Calculations on Ge₂H₄O₂SSe (Pc, no. 7) (under 2 GPa) with HSE06+D3 yield a lattice constant a of 5.545 Å, a lattice constant b of 6.051 Å, a lattice constant c of 8.466 Å, a density of 3.605 g/cm³, a mean distance to the nearest neighbour of 1.602 Å and a shortest distance from H to its first shell of neighbours of 1.505 Å. With DFT-r2SCAN, we obtain for VMo2CrO6 (R3) a lattice constant a of 4.643 Å, a lattice constant c of 15.71 Å, a density of 6.637 g/cm³, a mean distance to the nearest neighbour of 1.981 Å, a shortest distance from Cr to its first shell of neighbours of 1.970 Å and a longest distance from Cr to its first shell of neighbours of 2.044 Å. When As2S3 (monoclinic layered orpiment, P21/c) is measured, a = 4.22, b = 9.57, c = 11.46 Å (powder XRD, on the paper's own axes). When unstrained As2S3 (orpiment, P21/c) is measured, the density is 3.49 g/cm³ (from X-ray cell). With r2SCAN+D3(BJ), we obtain for orpiment (As₂S₃) (biaxially strained by +2% in the (010) plane) a lattice constant a of 4.366 Å, a lattice constant b of 9.517 Å, a lattice constant c of 12.42 Å, a density of 3.373 g/cm³, a mean distance to the nearest neighbour of 2.272 Å and a shortest distance from S to its first shell of neighbours of 2.255 Å. When Ag2O2Pd (Immm) is measured, a = 3.008 Å (X-ray powder diffraction, on the paper's own axes). Calculations on Ag₂O₂Pd (Immm, no. 71) (biaxially strained by -2% in the (010) plane) with DFT-r2SCAN yield a lattice constant a of 2.954 Å, a lattice constant b of 4.631 Å, a lattice constant c of 9.737 Å, a density of 8.831 g/cm³, a mean distance to the nearest neighbour of 2.148 Å and a shortest distance from Ag to its first shell of neighbours of 2.315 Å. In experiments on B4La (P4/mbm), a = 7.324, c = 4.181 Å. With SCAN, we obtain for B₄La (P4/mbm, no. 127) a lattice constant a of 7.297 Å and a lattice constant c of 4.179 Å. With DFT-PBEsol, we obtain for AgAu2InSb2 (P-4m2) a lattice constant a of 4.608 Å, a lattice constant c of 6.564 Å, a density of 10.25 g/cm³ and a mean distance to the nearest neighbour of 2.828 Å. Calculations on RbCrO3Cl (P21/c) with DFT-r2SCAN yield a lattice constant a of 8.032 Å, a lattice constant b of 7.585 Å and a lattice constant c of 8.023 Å. In experiments on Li2O3Si (Cmc21), a = 9.36, b = 5.395, c = 4.675 Å (diffraction, on the paper's own axes). With r2SCAN+rVV10, we obtain for Li₂O₃Si (Cmc2₁, no. 36) a lattice constant a of 9.322 Å, a lattice constant b of 5.342 Å and a lattice constant c of 4.647 Å. With HSE06+D3, we obtain for ClGeH₃ (Cmc2₁, no. 36) a lattice constant a of 7.242 Å, a lattice constant b of 5.587 Å, a lattice constant c of 8.396 Å, a density of 2.172 g/cm³, a mean distance to the nearest neighbour of 1.651 Å and a shortest distance from H to its first shell of neighbours of 1.515 Å. Calculations on CuPdScY (Amm2, no. 38) with DFT-r2SCAN yield a lattice constant a of 4.418 Å, a lattice constant b of 3.561 Å, a lattice constant c of 10.21 Å, a density of 6.280 g/cm³ and a mean distance to the nearest neighbour of 2.770 Å. With DFT-r2SCAN, we obtain for SrRu2GeAs (Fmm2) (I4mm order) a lattice constant a of 6.018 Å, a lattice constant b of 6.019 Å, a lattice constant c of 10.63 Å, a density of 7.542 g/cm³ and a mean distance to the nearest neighbour of 2.609 Å. As measured, VIr (Cmmm) has a = 5.791, b = 6.756, c = 2.796 Å (diffraction, on the paper's own axes). Calculations on α-VIr (Cmmm) (+2.4% uniaxial strain along [010]) with DFT-r2SCAN yield a lattice constant a of 5.683 Å, a lattice constant b of 6.889 Å, a lattice constant c of 2.797 Å, a density of 14.75 g/cm³, a mean distance to the nearest neighbour of 2.490 Å and a shortest distance from Ir to its first shell of neighbours of 2.651 Å. Calculations on O substituting for N (site 2 of 5) in YSc7N8 (P4/mmm) (12.5% O) with DFT-r2SCAN yield a lattice constant a of 3.218 Å, a lattice constant c of 18.21 Å, a mean distance from the doped site to its 6 nearest neighbours of 2.283 Å and a change in volume per atom of -0.493 %. Calculations on Br_O (1-fold site) in BaO₈TiV₂ (P3̄m1, no. 164) (1 in every 24 substituted) with DFT-r2SCAN yield a lattice constant a of 5.541 Å, a lattice constant c of 7.172 Å, a mean distance from the doped site to its nearest neighbour of 2.384 Å and a change in volume per atom of 2.107 %. Calculations on CoNi₅O₈ (F4̄3m, no. 216) (biaxially strained by -1% in the (111) plane) with DFT-PBEsol (remark: doubtful) yield a lattice constant a of 8.014 Å, a density of 6.202 g/cm³, a mean distance to the nearest neighbour of 1.879 Å, a shortest distance from Ni to its first shell of neighbours of 1.866 Å, a longest distance from Ni to its first shell of neighbours of 1.941 Å and a strain normal to the (111) plane of 1.067 %. Calculations on Sc2NiIn8 (P4/mmm) with DFT-r2SCAN yield a lattice constant a of 4.510 Å, a lattice constant c of 11.74 Å, a density of 7.422 g/cm³ and a mean distance to the nearest neighbour of 2.935 Å. Experiment gives unstrained RhSSb (pyrite-type derivative) a density of 7.79 g/cm³ (298 K, ordered, X-ray density). Calculations on RhSSb (Pmn2₁, no. 31) (-1.5% [100] uniaxial strain) with DFT-r2SCAN yield a lattice constant a of 3.759 Å, a lattice constant b of 5.019 Å, a lattice constant c of 6.087 Å, a density of 7.425 g/cm³, a mean distance to the nearest neighbour of 2.457 Å and a shortest distance from Sb to its first shell of neighbours of 2.519 Å. With DFT-r2SCAN, we obtain for As₂Si₂TaV (P4mm, no. 99) (biaxially strained by +2.4% in the (110) plane) a lattice constant a of 3.474 Å, a lattice constant c of 7.853 Å, a density of 7.676 g/cm³, a mean distance to the nearest neighbour of 2.556 Å, a shortest distance from V to its first shell of neighbours of 2.578 Å and a longest distance from V to its first shell of neighbours of 2.794 Å. With DFT-PBEsol, we obtain for Cu_Mn (site 3 of 4) in Mn₈TaZr₃ (Cm, no. 8) (1 in every 24 substituted) a lattice constant a of 8.546 Å, a lattice constant b of 4.824 Å, a lattice constant c of 8.351 Å, a mean distance from the doped site to its 6 nearest neighbours of 2.481 Å and a change in volume per atom of 0.102 %. Calculations on As₄MgNa₂Rb₂Zn₃ (Fmm2, no. 42) (under 4.5 GPa) with DFT-HSE06 yield a lattice constant a of 8.356 Å, a lattice constant b of 8.382 Å, a lattice constant c of 15.27 Å, a density of 4.577 g/cm³, a mean distance to the nearest neighbour of 2.746 Å and a shortest distance from Na to its first shell of neighbours of 3.027 Å. Calculations on Hg_Ga in C₂GaSTi₄ (P6̄m2, no. 187) (1 in every 4 substituted) with DFT-r2SCAN yield a lattice constant a of 3.141 Å, a lattice constant c of 12.38 Å, a mean distance from the doped site to its 12 nearest neighbours of 3.014 Å and a change in volume per atom of 1.270 %. Experimentally, unstrained AgAlSe2 (I-42d) has a = 5.968 Å. Experimentally, unstrained AgAlSe2 (chalcopyrite, I-42d) has a density of 5.07 g/cm³ (X-ray). With DFT-HSE06, we obtain for chalcopyrite AgAlSe₂ (+1% [001] uniaxial strain) a lattice constant a of 5.983 Å, a lattice constant c of 11.08 Å, a density of 4.903 g/cm³, a mean distance to the nearest neighbour of 2.467 Å, a shortest distance from Se to its first shell of neighbours of 2.399 Å and a longest distance from Se to its first shell of neighbours of 2.672 Å. Calculations on Al₄AuCa₂Pt₅ (Cmmm, no. 65) (-0.75% [001] uniaxial strain) with DFT-PBEsol yield a lattice constant a of 5.568 Å, a lattice constant b of 9.707 Å, a lattice constant c of 7.823 Å, a density of 10.69 g/cm³, a mean distance to the nearest neighbour of 2.634 Å and a shortest distance from Au to its first shell of neighbours of 2.583 Å. With DFT-r2SCAN, we obtain for GeSi7 (Pmm2) (+3% uniaxial strain along [001]) a lattice constant a of 3.839 Å, a lattice constant b of 7.676 Å, a lattice constant c of 5.620 Å, a density of 2.700 g/cm³, a mean distance to the nearest neighbour of 2.370 Å and a shortest distance from Si to its first shell of neighbours of 2.363 Å. Experimentally, S2W (P63/mmc) has a = 3.155, c = 12.35 Å (hexagonal). Calculations on tungstenite (S₂W) (P6₃/mmc, no. 194) with rVV10 yield a lattice constant a of 3.214 Å and a lattice constant c of 12.48 Å. Calculations on As₂GaIn₂P (P1, no. 1) with DFT-r2SCAN yield a lattice constant a of 5.889 Å, a lattice constant b of 7.226 Å and a lattice constant c of 8.319 Å. Calculations on AlLa (Cmcm, no. 63) with vdW-DF-cx yield a lattice constant a of 9.385 Å, a lattice constant b of 7.702 Å and a lattice constant c of 5.681 Å. Calculations on BaLaZn₄ (P6/mmm, no. 191) with DFT-r2SCAN yield a lattice constant a of 4.717 Å, a lattice constant c of 7.910 Å, a density of 5.858 g/cm³, a mean distance to the nearest neighbour of 2.944 Å and a mean distance from Zn to its 7 nearest neighbours of 2.947 Å. Calculations on S_O (next to 2 Sn) in K2NiF4-type Ba₂O₄Sn (1 in every 20 substituted) with DFT-HSE06 yield a lattice constant a of 4.245 Å, a lattice constant c of 13.23 Å, a mean distance from the doped site to its 2 nearest neighbours of 2.409 Å and a change in volume per atom of 4.274 %.